DFT results

DFT (r2SCAN) predicts that tetragonal Sn₄RuSc [I4/mcm, no. 140] has a total DOS at the Fermi energy calculated with SOC of 0.47 per eV per atom.
r2SCAN+U shifted to the HSE06 gap predicts that trigonal RhFe₂Ba₃O₉ [P3̄m1, no. 164] has a computed absorption onset relative to the band gap of 0.21 eV, a direct absorption onset at α = 10 μm⁻¹ of 1.43 eV, a direct optical absorption coefficient α at λ = 589 nm of 28 per μm and a limiting efficiency of a 0.5-micrometre-thick solar cell based on the direct absorption spectrum of 26.7 %.
DFT (r2SCAN) predicts that NaYbCu2F8 [I422] has a density-of-states mass of conduction electrons of 20 m_0, a Nc at room temperature of 2.3e+21 per cm³, a separation between the lowest conduction band and the next one of the same spin of 4.33 eV, an exchange splitting between the conduction band minima of the two spin channels of 1.12 eV, a hole effective mass of 20 m_0 and a density-of-states mass md* for holes of 8.4 m_0.
r2SCAN+rVV10 predicts that non-crystalline ZrLaOxNy (Zr:La = 60:40, O:N = 70:30) (remark: a learned potential made the glass) has a cv (harmonic, 100 K) of 0.170 J g⁻¹ K⁻¹, a cv (harmonic, 150 K) of 0.250 J g⁻¹ K⁻¹, a cv (harmonic, 200 K) of 0.309 J g⁻¹ K⁻¹, a cv (harmonic, 250 K) of 0.350 J g⁻¹ K⁻¹, a cv (harmonic, 300 K) of 0.379 J g⁻¹ K⁻¹ and a cv (harmonic, 400 K) of 0.415 J g⁻¹ K⁻¹.
r2SCAN with HSE06 band edges gives a Dy atom occupying a Cu lattice site in monoclinic Ga₂Cu₂SeS₃ [C2, no. 5] (remark: further charges may be stable) a zero-phonon line energy E_ZPL for capture of a hole by the defect with charge 0 of 1.30 eV, a Franck–Condon shift for hole capture at charge 0 of 0.50 eV, a mean phonon energy Eph for capture of a hole by the 0 charge state of 23 meV, a lower limit of the Huang-Rhys parameter for hole capture at q = 0 of 21.3, a classical barrier for nonradiative hole capture in charge state 0 of 0.32 eV and a luminescence band maximum for radiative capture of a hole by the defect with charge 0 of 0.80 eV.
DFT (r2SCAN) predicts that cubic ReO3 [Pm-3m] (+1.5% uniaxial strain along [111]) has a lattice parameter a of 3.752 angstrom, a mass density of 7.366 g/cm³, a mean NN distance of 1.876 angstrom, a shortest Re–neighbor distance in the first coordination shell of 1.876 angstrom, a longest Re bond length in the first coordination shell of 1.876 angstrom and a mean ε_trans of -0.554 %. Experiment gives unstrained ReO3 (D0_9, Pm-3m) a density of 7.38 g/cm³. Experiment gives unstrained ReO3 (Pm-3m) a = 3.747 Å (X-ray powder diffraction).
hybrid DFT (HSE06) predicts that monoclinic Mn₂MgGe₄O₁₂ [C2, no. 5] has a maximum absolute site-projected moment within Mn spheres of 3.34 μB.
DFT (r2SCAN) gives double perovskite TaGaCa₂O₆ (at 600 K) a κ_lat (a axis) of 3.2 W/m·K, a κ_lat (b axis) of 3.0 W/m·K and a lattice thermal conductivity κl in the c direction of 3.2 W/m·K.
DFT (r2SCAN) gives monoclinic AuMgYO₃ [C2/m, no. 12] a net magnetization of 0.0 μ_B/atom.
DFT (r2SCAN) predicts that rhombohedral BaHf₄P₆O₂₄ [R3̄, no. 148] has an rms displacement of Ba along c at 298 K of 0.066 angstrom, a u_rms of Ba perpendicular to c at 298 K of 0.199 angstrom, an rms displacement of Hf along c at 298 K of 0.061 angstrom, a u_rms of Hf perpendicular to c at 298 K of 0.069 angstrom, an rms displacement of P along c at 298 K of 0.073 angstrom and a u_rms of P perpendicular to c at 298 K of 0.072 angstrom.
DFT (r2SCAN) gives CoPd2Pt9 [P4/mmm] an absolute value of the spin moment μS at the Co site (SOC included) of 2.32 μB.
r2SCAN+rVV10 with HSE06 band edges gives Fdd2 PtF4(010) on P4/nmm CaHCl(001) a barrier height for holes going from PtF₄ to CaHCl of -1.31 eV and a barrier height for electrons going from CaHCl to PtF₄ of -2.93 eV.